[r2SCAN fit to orders, Monte Carlo] pseudo-hollandite RbCr5Se8: TC from Jij fitted to energies of spin configurations = 155 K
[PBEsol] WC-type TaN(11-20) surface, 8.8 Å film: E_surf = 3.5 J/m^2
[PBE+D3(BJ)] Ta2Te2SeS (space group P3m1): crystal density = 8.957 g cm⁻³, average distance from each atom to its closest neighbor = 2.619 angstrom, a = 3.506 angstrom, cell length c = 12.68 angstrom, average distance from Se to its 3 nearest neighbors = 2.591 angstrom, average distance from Te to its 3 nearest neighbors = 2.792 angstrom
[r2SCAN+U] NaMnB2O5 (space group P1): largest local moment = 3.27 Bohr magnetons, saturation magnetization = 0.49 T, energetic preference for ferromagnetism over the lowest-lying alternative ordering = 1 meV per magnetic atom
[r2SCAN] CaHfO3 (space group Cmcm, no. 63): calculated minimum direct band gap = 3.81 eV
[r2SCAN] AgNbO3 (space group Pmc21, no. 26): ε(0) = 61 [experiment: AgNbO3 (Pbcm): static permittivity = 120 (powder, dielectric measurement at 1 MHz)]
[r2SCAN] CoNiSi4 (space group R-3m): formation energy from the elements = -0.4 eV per atom
[VASP (PBE) with the Peierls-Nabarro model] unstrained W–10Re: shear modulus = 158 GPa, tetragonal shear modulus C′ = 164 GPa, Peierls stress σP = 3.73 GPa